| Formula | Space group | System | observed | Theory | Remark | Result |
|---|---|---|---|---|---|---|
| orthorhombic Ge<sub>2</sub>ON<sub>2</sub> | Cmc2<sub>1</sub> | vacancy on the N sublattice, at the chemical potentials of the host's decomposition phases | - | r²SCAN with HSE06 band edges | further charges may be stable | defect formation energy at the valence band maximum (q = +3) -0.64 eV; defect formation energy at the valence band maximum (q = +2) 0.30 eV; defect formation energy at the valence band maximum (q = +1) 0.21 eV; defect formation energy at the valence band maximum (q = 0) 2.77 eV; defect formation energy at the valence band maximum (q = -1) 5.57 eV; defect formation energy at the valence band maximum (q = -2) 10.10 eV |
| Ca2Mg5Si8O22F2 | C2/m | electrons | - | HSE06 + spin-orbit coupling | - | maximum power factor divided by relaxation time at 300 K 2.9 ×10¹⁰ W/(m K² s); maximum power factor divided by relaxation time at 600 K 7.9 ×10¹⁰ W/(m K² s); maximum power factor divided by relaxation time at 900 K 15 ×10¹⁰ W/(m K² s) |
| LiCoAs | P4/nmm | - | - | r2SCAN meta-GGA | In frozen waves, with the same functional and other k-points, the mode nearest to the one at 290 cm⁻¹ lies at 277, so that frequency is doubtful | percent change in lattice parameter a per 1% change in volume 0.30; percent change in lattice parameter c per 1% change in volume 0.39 |
| orthorhombic VW<sub>2</sub>NbC<sub>4</sub> | Cmm2 | - | - | r2SCAN meta-GGA | - | ρ(300 K) 46 micro-ohm cm |
| rhombohedral BaB<sub>2</sub>SnO<sub>6</sub> | R-3 | -1% isotropic strain within the (0001) plane | - | mTASK | - | theoretical direct band gap 6.325 eV |
| cubic BaAsO<sub>3</sub> | Fm-3m | - | - | DFT (PBEsol) | - | hole effective mass (harmonic mean over directions) 0.626 m₀; Voigt–Reuss–Hill shear modulus 81.09 GPa; VRH-averaged elastic modulus E 205.9 GPa; Poisson's ratio ν<sub>H</sub> in the Hill approximation 0.270; longitudinal sound velocity v<sub>l</sub> (polycrystalline) 6.197 km/s |
| orthorhombic SnAl<sub>2</sub>MgBa | Imm2 | - | - | r2SCAN meta-GGA | - | avg. Im ε<sub>inter</sub> for λ from 800 to 2500 nm 25 |
| monoclinic AcTlK<sub>2</sub>O<sub>4</sub> | P2/m | - | - | r2SCAN meta-GGA | - | effective mass of holes in the a direction 2.0 m₀; b-axis hole effective mass 2.1 m₀; effective mass of holes along c* 5.4 m₀ |
| monoclinic MgPTe<sub>3</sub> | C2/m | - | - | r²SCAN + spin-orbit coupling | The undoped crystal's own electrons and holes change the coefficient by 10 μV/K or more up to 10¹⁸ per cm³ at 900 K, and the second set's often at heavier doping and lower temperature too. Those values hang on the gap, and on giving electrons and holes the same relaxation time. r2SCAN usually makes a gap too narrow. HSE06 gives these bands a gap of 1.44 eV | Seebeck coefficient at zero doping and T = 600 K -248 μV/K; Seebeck coefficient at zero doping and T = 900 K -229 μV/K |
| tetragonal Al<sub>4</sub>Zn<sub>4</sub>CdMg<sub>3</sub>Na<sub>4</sub>S<sub>16</sub> | I-4 | - | - | r2SCAN meta-GGA | - | bulk elastic modulus 57 GPa |
| trigonal In<sub>3</sub>O | P-3m1 | - | - | PBEsol with the coupling to phonons | - | linear specific heat coefficient 7.47 mJ/(mol K²) |
| Ca2ScS3 | P-3m1 | - | - | r2SCAN meta-GGA | - | wavelength at the reflectance minimum 560 nm; minimum reflectance of the dip 3 % |
| orthorhombic FeCrW | Imma | Nb on the W site, site fraction 1/12 | - | HSE06 hybrid DFT | - | substitution energy E<sub>sub</sub> -0.4 eV |
| AuSb2H4F16 | P-1 | - | - | r²SCAN+rVV10 | - | shortest H–F bond length 0.97 Å; shortest Sb–F bond length 1.87 Å; shortest Au–F bond length 2.12 Å |
| tetragonal PVO<sub>4</sub> | I4<sub>1</sub>/amd | - | PVO4 (Cmcm): ordered moment = 0.8 μB (for V, 2 K, neutron powder diffraction) | r2SCAN meta-GGA | - | D(E) averaged from about 0.4 eV below to about 0.4 eV above E<sub>F</sub> 0.244 states/eV per atom; spin polarization near the Fermi level 100 %; largest local spin magnetic moment μ<sub>spin</sub> 1.956 μ_B |
| (11-20)-oriented rhombohedral Rb<sub>4</sub>SeTe surface | R-3m | 5.8 Å thick film | - | HSE06 hybrid DFT | - | VBM depth below vacuum 3.7 eV |
| monoclinic Al<sub>3</sub>AsS<sub>3</sub> | Cm | - | - | r2SCAN meta-GGA | - | E<sub>f</sub> -1.1 eV/atom |
| α-Ca | - | - | volume = 43.93 Å³/atom (298 K, diffraction) | r²SCAN+D4 | - | V/N 43 Å3/atom |
| tetragonal Nb<sub>5</sub>Te<sub>4</sub> | I4/m | - | - | r2SCAN meta-GGA | - | magnetic moment per atom 0.0 μ_B/atom |
| monoclinic VLi<sub>4</sub>Te<sub>3</sub>O<sub>12</sub> | P2 | - | - | r2SCAN meta-GGA | - | m*<sub>DOS</sub> (electrons) 9.5 m₀; effective density of states in the conduction band at 300 K 7.3e+20 per cm³; energy distance to the next-lowest conduction band with the same spin orientation 0.13 eV; m<sub>h</sub> 22 m₀; hole density-of-states effective mass 14 m₀; VB effective density of states at 300 K 1.3e+21 per cm³ |
| rhombohedral Al<sub>2</sub>B<sub>3</sub>P<sub>4</sub>N | R3m | - | - | HSE06 hybrid DFT | without LO-TO splitting | highest optical phonon frequency at Γ 998 cm⁻¹ |
| CdF<sub>2</sub>(111) (fluorite type)/Ni(111) interface | - | - | - | r²SCAN+rVV10 | - | interface distance d<sub>int</sub> 2.09 Å |
| orthorhombic Rh<sub>4</sub>ZrSi<sub>2</sub> | Pnma | - | - | r2SCAN meta-GGA | - | ρλ figure of merit along the worst transport axis 69.4 ×10⁻¹⁶ Ω m² |
| Ir | - | - | electron–phonon coupling constant = 0.34 (by McMillan's formula, from Tc and Debye temperature with mu* = 0.13), superconducting temperature = 0.11 K (fcc) | r2SCAN meta-GGA | - | λ<sub>e</sub>-ph 0.43; SC transition temperature (Tc) 0.58 K; superconducting Tc from anisotropic theory 0.64 K; T<sub>c</sub>^McMillan 0.63 K; Allen–Dynes T<sub>c</sub> 0.64 K; superconducting pairing gap 0.088 meV |
| ScTiPd6 | P4/mmm | Co substituting for Pd (next to 8 Pd and 4 Ti), 1 in 24 | - | DFT (PBEsol) | doubtful | D(E) averaged from about 0.4 eV below to about 0.4 eV above E<sub>F</sub> 0.530 states/eV per atom; net spin magnetization integrated over the cell 2.182 μ_B |
| amorphous C<sub>75</sub>H<sub>25</sub> (density 1.807 g/cm³) | - | - | - | r²SCAN+rVV10 | a learned potential made the glass; this method failed its lab check; its conductivities tend to be low | κ<sub>AF</sub>(100 K) 0.359 W/(m K); κ<sub>AF</sub>(150 K) 0.591 W/(m K); κ<sub>AF</sub>(200 K) 0.806 W/(m K); κ<sub>AF</sub>(250 K) 0.995 W/(m K); κ<sub>AF</sub>(400 K) 1.40 W/(m K); κ<sub>AF</sub>(500 K) 1.56 W/(m K) |
| triclinic In<sub>2</sub>ZnSe<sub>2</sub>S<sub>2</sub> | P1 | vacancy on the Se sublattice, 1a (0.92, 0.86, 0.27) | - | r²SCAN+rVV10 with HSE06 band edges | - | transition level (2+/0) above E<sub>v</sub> 0.56 eV; transition level (2+/0) below E<sub>c</sub> 1.62 eV |
| tetragonal SrHN | I4mm | - | - | r²SCAN+SOC | - | hole effective mass (harmonic mean over directions) 0.902 m₀ |
| rhombohedral WBSe<sub>3</sub> | R3m | - | - | r²SCAN+rVV10 | - | E<sub>f</sub> -0.4 eV/atom |
| La2MgCu3 | P-3m1 | - | - | r2SCAN meta-GGA | - | ⟨q<sub>Bader</sub>⟩(La) 1.21 e; ⟨q<sub>Bader</sub>⟩(Mg) 1.39 e; ⟨q<sub>Bader</sub>⟩(Cu) -1.27 e |
| tetragonal Ga<sub>2</sub>Mg<sub>2</sub>Y | I4/mmm | - | - | r2SCAN meta-GGA | - | shortest Ga–Ga bond length 2.40 Å; shortest Mg–Ga bond length 2.74 Å; shortest Y–Ga bond length 3.24 Å |
| orthorhombic GdRb<sub>2</sub>F<sub>5</sub> | Pnma | - | - | r2SCAN meta-GGA | - | VBM offset between the two spin channels 0.40 eV; energy of the other spin channel's band edge above the conduction band minimum 0.76 eV |